Calculated properties

crystal & space group & case & method & remark & highest-frequency Γ mode without LO–TO splitting [cm-1] & experimental value \\
\hline
elpasolite Cs2AgBiBr6 & - & under an applied pressure of 6 GPa & DFT-PBEsol & without LO-TO splitting & 230 & Cs2AgBiBr6 (Fm-3m) at ambient pressure: highest zone-centre phonon = 175 cm⁻¹ (single crystal, Raman spectroscopy at 532 nm) \\
Heusler TiCo2Ge & - & constrained to the TiCo2Si lattice & DFT-r2SCAN & without LO-TO splitting & 291 & - \\
TaRhGe & F-43m & - & DFT-r2SCAN & without LO-TO splitting & 240 & - \\
Na3VOS3 & Pnma & - & DFT-r2SCAN & without LO-TO splitting & 893 & - \\
AuScTe2 & P-42_1m & - & r2SCAN+rVV10 & without LO-TO splitting & 217 & - \\
PtS2Cl2 & C2/m & +2.4% [010] uniaxial strain, lateral dimensions fixed & vdW-DF3-opt2 & without LO-TO splitting & 423 & - \\
MoSiC2 & R3m & - & PET-MAD-S 1.6 (machine-learned potential) & without LO-TO splitting & 766 & - \\
scheelite-type BaMoO4 & I41/a & - & BEEF-vdW & without LO-TO splitting & 865 & highest zone-centre phonon = 892 cm⁻¹ (spontaneous Raman) \\